DFT results

r2SCAN gives B1 Pd1 Pt2 in Cmcm a quadrupole coupling size (B) of 0.171 MHz and a highest NQR line (B) of 0.088 MHz.

HSE06 gives the H_i–Nb_Ti complex in anatase (TiO2) a binding energy (positive if they attract) (Fermi level at the host's own trapped hole's level) of -0.15 eV, a binding energy (positive if they attract) (Fermi level at mid-gap) of -0.15 eV, a binding energy (positive if they attract) (Fermi level at the conduction band's bottom) of -0.15 eV and a binding energy (positive if they attract) (between neutral defects) of -0.15 eV.

r2SCAN gives Cd1 Mg2 S5 Zn2(100) in I-4m2 (7.8 Å thick layer) a surface ionization energy of 6.33 eV.

r2SCAN gives Rh5 V3 in Cmmm a plasma frequency of 3.62 eV, a rms Fermi velocity of 3.20 ×10⁵ m/s, a resistivity times mean free path of 13.4 ×10⁻¹⁶ Ω m², a lowest plasma frequency of 3.13 eV, a highest plasma frequency of 4.26 eV and a resistivity times mean free path along best axis of 10.0 ×10⁻¹⁶ Ω m².

r2SCAN predicts that α-MoB2 in P6/mmm has a volume of 8.7 Å³/atom. As measured, MoB2 (P6/mmm) has a volume of 8.27 Å³/atom (diffraction).

r2SCAN predicts that the Hf_Ge–Al_Ge complex in α-quartz GeO2 has a transition level above valence band (0/-1) of 0.99 eV.

r2SCAN predicts that B3 Be1 Li1 O8 Sr2 in P21/c has an energy above hull of 1 meV/atom, a cohesive energy of 6.27 eV/atom and a density of 3.40 g/cm³.

r2SCAN gives Cu64La23Al13 glass (remark: a learned potential made the glass; not converged) a thermopower at 300 K of -0.4 μV/K.

r2SCAN+SOC gives Ga2 Hf3 in P4/mbm (+1% (001) biaxial strain) a density of states within about 0.2 eV of the Fermi level of 0.997 states/eV per atom, an energy relative to the unstrained cell of 1.604 meV/atom and a mean in-plane stress, positive in tension of 1.010 GPa.

r2SCAN gives Cr1 Ni9 Si2 in P4/mmm a log moment slope with log volume of 3.06 and a hydrostatic bulk modulus of 225 GPa.

r2SCAN gives Ge1 Li1 Mg1 Pt1 in F-43m a plasma frequency of 6.51 eV, a rms Fermi velocity of 9.26 ×10⁵ m/s and a resistivity times mean free path of 11.1 ×10⁻¹⁶ Ω m².

r2SCAN gives C2 S2 Sc3 Zr1 in P3m1 a unscreened plasma energy of free electrons of 3.10 eV, a least unscreened plasma energy over polarisations of 0.85 eV, a lowest plasmon of 1.10 eV, an interband onset of 0.44 eV, a width of clear window above plasmon of 0.33 eV and a sunlight absorbed by an opaque piece of 62 %.

r2SCAN gives O5 Pu1 Sr2 in C2/c an electron density of states mass of 11 m_e, an effective density of conduction states at 300 K of 9.2e+20 per cm³, a distance to the next conduction band of its spin of 0.11 eV, a hole mass of 9.5 m_e, a hole density of states mass of 8.5 m_e and an effective density of valence states at 300 K of 6.2e+20 per cm³.

r2SCAN+rVV10 predicts that Ga1 Te3 Y4 in P2/c has a plasma frequency of 3.02 eV, a rms Fermi velocity of 5.91 ×10⁵ m/s, a resistivity times mean free path of 32.3 ×10⁻¹⁶ Ω m², a lowest plasma frequency of 2.85 eV, a highest plasma frequency of 3.19 eV and a resistivity times mean free path along best axis of 29.6 ×10⁻¹⁶ Ω m².

Boltzmann equation in r2SCAN+U gives C2 Ca1 Ni1 O6 in R-3 (remark: without scattering by spins) a ratio of the best direction's lattice thermal conductivity to the worst's at 300 K by the Boltzmann equation in r2SCAN+U of 1.22, a lattice thermal conductivity in its worst direction at 300 K by the Boltzmann equation in r2SCAN+U of 6.05 W/(m K), a mean lattice thermal conductivity at 300 K by the Boltzmann equation in r2SCAN+U of 6.91 W/(m K) and a mean lattice thermal conductivity in r2SCAN+U at 300 K in grains of 20 nm of 3.39 W/(m K).

r2SCAN predicts that Al1 P1 Ru2 in P4/mmm has an absorption of a small sphere in water (400 to 700 nm) of 8.2 μm²/μm³ and an absorption of a small sphere in water (700 to 1350 nm) of 9.4 μm²/μm³.

r2SCAN predicts that Hf2 In1 Zn2 in P4/mbm has an absorption of a small sphere in water (400 to 700 nm) of 14 μm²/μm³ and an absorption of a small sphere in water (700 to 1350 nm) of 4.8 μm²/μm³.

r2SCAN predicts that Bi1 F1 O4 Tc1 in C2/m has an energy above hull of 66 meV/atom, a cohesive energy of 4.59 eV/atom, a density of 5.43 g/cm³ and a formation energy with spin-orbit coupling of -1.547 eV/atom.

r2SCAN gives As1 Nb1 O5 in Pna21 a distance to the next valence band of 0.00 eV.

r2SCAN with HSE06 band edges gives interstitial Ge in Mg2GeSe4 in Pnma (in the growth that favours it most) (remark: further charges may be stable) a formation energy with Fermi level at valence band top (charge -2) of 7.43 eV, a formation energy with Fermi level at valence band top (charge -3) of 9.50 eV and a formation energy with Fermi level at valence band top (charge -4) of 12.22 eV.

r2SCAN+U predicts that BaFe2(P2O7)F2 in Pmmn has a field gradient Vzz (P) of 5.63 ×10²¹ V/m², a field gradient's asymmetry (P) of 0.16, a field gradient Vzz (F) of 2.70 ×10²¹ V/m² and a field gradient's asymmetry (F) of 0.96.

r2SCAN+rVV10 predicts that Li(100) [Im-3m]/Fe4N(100) [Pm-3m] has a work of separation of 2.14 J/m², a shortest distance across of 2.63 Å and a contact potential of -1.09 eV.

r2SCAN+U predicts that Cd2 Co3 O8 in P-1 has a mean electron mass of 5.50 m_e.

r2SCAN + SOC gives electrons in BiInTe in Pnma (remark: The undoped crystal's own electrons and holes change the coefficient by 10 μV/K or more up to 10¹⁹ per cm³ at 600 K and up to 10¹⁹ at 900 K, and the second set's often at heavier doping and lower temperature too. Those values hang on the gap, and on giving electrons and holes the same relaxation time. r2SCAN usually makes a gap too narrow. HSE06 gives these bands a gap of 0.37 eV) a highest power factor over relaxation time (300 K) of 7.2 ×10¹⁰ W/(m K² s), a highest power factor over relaxation time (600 K) of 24 ×10¹⁰ W/(m K² s) and a highest power factor over relaxation time (900 K) of 43 ×10¹⁰ W/(m K² s).